| Compound | Symmetry | System | Theory | Result | measured |
|---|---|---|---|---|---|
| K₂LiAlH₃F₃ | R3m | - | r²SCAN+rVV10 | enthalpy of formation -1.95 eV per atom | - |
| PbGeF₈ | C2/m | - | DFT-HSE06 | computed minimum direct band gap 4.79 eV | - |
| Cs₂PtHg | Cmcm | - | DFT-HSE06 | computed energy band gap 0.00 eV | - |
| Nb3C2S2 | P-3m1 | - | DFT-r2SCAN | enthalpy of formation -0.87 eV per atom | - |
| Mg5Ga2 | Ibam | - | DFT-r2SCAN | theoretical density 3.07 g/cm^3; signed distance to the hull of all other phases (positive above) -10 meV/atom; cohesive energy Ec 2.18 eV per atom; total DOS at the Fermi energy 0.35 per eV per atom | - |
| potassium metaaluminate (KAlO₂) | Pbca | - | DFT-r2SCAN | static εr 7.5 | - |
| CsFe₂O₄ | P1 | - | DFT-HSE06 | computed minimum direct band gap 1.88 eV; theoretical density 3.73 g/cm^3 | - |
| Ga₂AlAs₃ | I4̄m2 | - | DFT-PBEsol | frequency of the lowest Γ-point optical mode (negative values denote imaginary frequencies) 71.68 cm^-1; mean phonon thermal conductivity κph at a temperature of 300 K 29.43 W/m-K; κL (⊥ c, 300 K) 32.53 W/m-K; lattice thermal conductivity (κxx + κyy + κzz)/3 at 300 K with one isotope per element 29.84 W/m-K | - |
| La₂RuI | P6₃/mmc | - | r²SCAN+rVV10 | transport spin polarisation Pt (negative for minority spin) 0.0 %; Fermi velocity (RMS average) 4.48 10⁵ m/s; minimum plasma energy ħω_p over all directions 1.71 eV; resistivity scaling figure of merit ρ0 × λ 25.8 10⁻¹⁶ Ω m²; resistivity times electron mean free path along the axis where the product is smallest 19.7 10⁻¹⁶ Ω m²; resistivity–mean free path product along the least favorable axis 68.4 10⁻¹⁶ Ω m² | - |
| Zn4TeSSe2 | Pm | - | MACE-MPA-0 (machine-learned potential) | bulk modulus 53 GPa | - |
| α-cuprous tetrachloroaluminate | - | anion: Cl | r²SCAN+rVV10 | hydrolysis energy (forming HCl) -0.49 eV per H₂O | - |
| lanthanum scandium oxide (LaScO₃) | Cmcm | - | a learned potential, on a structure that the potential relaxed and DFT didn't | equilibrium volume V0 from ML force field relaxation only (no DFT relaxation) 13.06 A^3/atom; formation energy from a machine-learning potential on its own relaxed structure without DFT relaxation -3.818 eV per atom; energy relative to competing phases from a machine-learning potential, on a geometry optimized with the potential but not with DFT 115 meV/atom | LaScO3 (Pnma): volume 13.31 Å³/atom (diffraction) |
| Ru₂Ti₃ | I4/mmm | - | DFT-PBEsol | frequency of the lowest Γ-point optical mode (negative values denote imaginary frequencies) 136.3 cm^-1; ρph(300 K) in the ab plane 7.995 μΩ cm; phonon-limited electrical resistivity ρc at 300 K 45.83 μΩ cm; electron-phonon coupling strength λ 0.170; electron mean free path at 300 K 14.28 nm | - |
| CsSrScBr6 | I-4 | - | r²SCAN+rVV10 | theoretical density 3.66 g/cm^3; signed distance to the hull of all other phases (positive above) 92 meV/atom; cohesive energy Ec 3.84 eV per atom | - |
| TaW | P4/nmm | 4/4 SL | DFT-PBEsol | room-temperature resistivity 10.1 μΩ cm | - |
| ordered CsBr₀.₅Cl₂.₅ | R3̄m | - | evGW0 | computed energy band gap 5.63 eV | - |